DFT results

We ran r2SCAN+rVV10 on InTe in R3m (at 300 K) and found that its κ_L,a is 7.3 W m⁻¹ K⁻¹, its b-axis lattice thermal conductivity is 7.3 W m⁻¹ K⁻¹ and its lattice thermal conductivity along the c axis is 1.3 W m⁻¹ K⁻¹. Experiment gives InTe (I4/mcm) a thermal conductivity of 0.5 W/(m K) (300 K, lattice part, approximate) and a thermal conductivity of 1.2 W/(m K) (single crystal, along c, 300 K, less the electrons' part, PPMS thermal transport option). We ran r2SCAN on the (112̄0) facet of Zn₂InGaO₅ in P6₃/mmc (outermost layer Zn₂InGaO₅, subsurface Zn₂InGaO₅, from the bulk band edges) and found that its surface ionization potential (IP) is 6.25 eV. We ran PET-OMat-S (machine-learned potential) on La₈Cu₂Ag in C2/m and found that its cell volume per atom is 30.8 A^3/atom. We ran BEEF-vdW on NbMo3S4Se4 in Cm and found that its N(E) within ~0.4 eV of E_F is 0.329 states/eV per atom. We ran HSE06 on AlPS₄ in P222 and found that its calculated E_g is 3.67 eV. We ran r2SCAN+rVV10 on BaCeAgSeS2 in Cmcm and found that its cell volume per atom is 26.8 A^3/atom. When La3N2 in P-3m1 is calculated with r2SCAN+rVV10, the D(E_F) is 0.47 per eV per atom. We ran r2SCAN+rVV10 on the In (101)/KCl (110) interface (remark: this method failed a lab check: a work of adhesion's change between two substrates) and found that its interfacial work of separation is 0.31 J/m2, its work of adhesion W_ad (at most 2γ_metal) is 0.31 J/m2 and its angle of contact is 113 deg.